Simulation summary

Crystal	Space group	System	measured	Method	Remark	Computed band gap [eV]
AlGaN₂	P3m1, trigonal	-	-	optB88-vdW	-	2.66
HoAgSe2	P21/c	-	-	hybrid DFT (HSE06)	4f levels left out	1.59
PrAuSb2	P4/nmm	-	-	r2SCAN+rVV10	4f levels left out	0.00
F₂NaNbO₂	P2₁/c, monoclinic	-	-	an optimally tuned hybrid with spin-orbit coupling	-	5.95
NaZnSb	P4/nmm	+2% biaxial strain in the (001) plane, other dimensions held	-	DFT (LDA)	-	0.00
Cs₃Sb₂Sc	Ibam, orthorhombic	-	-	hybrid DFT (HSE06)	-	1.23
ClIPb₂S	Pnma, orthorhombic	-	-	r2SCAN+rVV10	-	2.44
B₃DyO₆	R-3, rhombohedral	-	-	hybrid DFT (HSE06)	4f levels left out	6.94
CuLuO₂	P6₃/mmc, hexagonal	-	-	r2SCANh	-	3.59
AuRbTe₂	P4/mbm, tetragonal	-	-	hybrid DFT (HSE06)	-	1.29
Li3YSb2	P-3m1	-	-	hybrid DFT (HSE06)	-	0.18
tetragonal rutile O₂Sn	-	-2.4% biaxial strain parallel to (001)	unstrained O2Sn (tetragonal, P42/mnm): band gap 3.6 eV	DFT (r2SCAN)	-	1.97
Cd₂HgSTe₂	Imm2, orthorhombic	+1.6% uniaxial strain parallel to [001]	-	DFT (LDA)	-	0.00
IrRhSn₂Ta₂	P-4m2, tetragonal	-	-	hybrid DFT (HSE06)	-	1.52
Cr₂O₆Os	P4₂/mnm, tetragonal	-	-	r2SCAN+U	-	0.29
Au₂CaCd	Fm-3m, cubic	-	-	DFT-PBEsol	-	0.00
LiFeS2	Cm	-	-	hybrid DFT (HSE06)	-	2.03
Cs2SbO2(AsO4)	P21/m	-	-	hybrid DFT (HSE06)	-	4.57
Cl₂HK	I4/mcm, tetragonal	-	-	DFT (r2SCAN)	-	6.28
elpasolite Cs₂F₆NaY	-	-	-	DFT-PBEsol	-	7.08
TeTiZr	P4/nmm, tetragonal	-	-	r2SCAN+D4	-	0.00
pseudobrookite-type MgO₅Ti₂	-	-	band gap 3.6 eV (298 K)	r2SCAN+rVV10	-	3.27
Al2SeS	-	sheet	-	DFT (r2SCAN)	-	2.33
MgO₃Zn₂	R3m, rhombohedral	-	MgO3Zn2 (alloy, P63mc): band gap 3.99 eV (film, optical transmission)	an optimally tuned hybrid with spin-orbit coupling	-	4.30
AsLaOZn	R-3m, rhombohedral	-	AsLaOZn (tetragonal ZrCuSiAs-type, P4/nmm): band gap 1.5 eV (quoted from earlier work)	hybrid DFT (HSE06)	-	1.66
rhombohedral BaO₃Ti	-	+0.5% biaxial strain parallel to (0001)	unstrained BaO3Ti (tetragonal, P4mm): band gap 3.2 eV	DFT-PBEsol	-	2.37
CsTe₂Y	R3m, rhombohedral	-	-	hybrid DFT (HSE06)	-	2.05
Al₂BrClO₂	Amm2, orthorhombic	-	-	hybrid DFT (HSE06)	-	5.59
Cs3Pb2I3Cl4	I4/mmm	-	-	hybrid DFT (HSE06)	-	2.91
MgO₂Sn	Imma, orthorhombic	+1% biaxial strain parallel to (001)	-	hybrid DFT (HSE06)	-	2.53
ZrTaAl2	P4/mmm	-	-	DFT (LDA)	-	0.00
Cu₂Pd	I4/mmm, tetragonal	-	-	DFT-PBEsol	-	0.00